Simulation summary

Task: estimate the r2SCAN+U, harmonic, at constant volume result for NiBa₃O₄ (No. 47).
Answer: vibrational heat capacity C_v at 298 K from r2SCAN+U harmonic phonons 176.8 J/(mol K)

Q: What does r2SCAN+U, harmonic, at constant volume give for Ra2SrMoO6 (R-3)?
A: The vibrational heat capacity C_v at 298 K from r2SCAN+U harmonic phonons is 209 J/(mol K).

Q: What does r2SCAN+U, harmonic, at constant volume give for PdFeNi₂O₆ (No. 146)?
A: The vibrational heat capacity C_v at 298 K from r2SCAN+U harmonic phonons is 191 J/(mol K).

Task: estimate the r2SCAN+U, harmonic, at constant volume result for V₃ScO₉ (No. 15).
Answer: vibrational heat capacity C_v at 298 K from r2SCAN+U harmonic phonons 234 J/(mol K)

Task: estimate the r2SCAN+U, harmonic, at constant volume result for Mg₂SiO₄ (No. 227).
Answer: vibrational heat capacity C_v at 298 K from r2SCAN+U harmonic phonons 114.1 J/(mol K)
In experiments on Mg2SiO4 (Fd-3m), the heat capacity is 114.7 J/(mol K) (301 K, thermal relaxation calorimetry).

Task: estimate the r2SCAN+U, harmonic, at constant volume result for Ta₄Cu₂O₁₁ (No. 15).
Answer: vibrational heat capacity C_v at 298 K from r2SCAN+U harmonic phonons 321 J/(mol K)

Q: What does r2SCAN+U, harmonic, at constant volume give for LiCuO2 (I41/amd)?
A: The vibrational heat capacity C_v at 298 K from r2SCAN+U harmonic phonons is 76.4 J/(mol K).

Task: estimate the r2SCAN+U, harmonic, at constant volume result for LN-type TiZnO₃ (element: Zn).
Answer: vibrational heat capacity C_v at 298 K from r2SCAN+U harmonic phonons 96.0 J/(mol K)

Task: estimate the harmonic phonons (r2SCAN+U, with PBEsol+U's Born charges) result for AlFeCu₂O₄ (No. 164).
Answer: vibrational heat capacity C_v at 298 K from r2SCAN+U harmonic phonons 149.6 J/(mol K)

Task: estimate the r2SCAN+U, harmonic, at constant volume result for NiBaTeO₆ (No. 149).
Answer: vibrational heat capacity C_v at 298 K from r2SCAN+U harmonic phonons 163.8 J/(mol K)

Task: estimate the r2SCAN+U, harmonic, at constant volume result for Cr₂CuO₄ (No. 141) (element: Cu).
Answer: vibrational heat capacity C_v at 298 K from r2SCAN+U harmonic phonons 128.1 J/(mol K)
In experiments on it, the heat capacity is 148.08 J/(mol K) (298 K).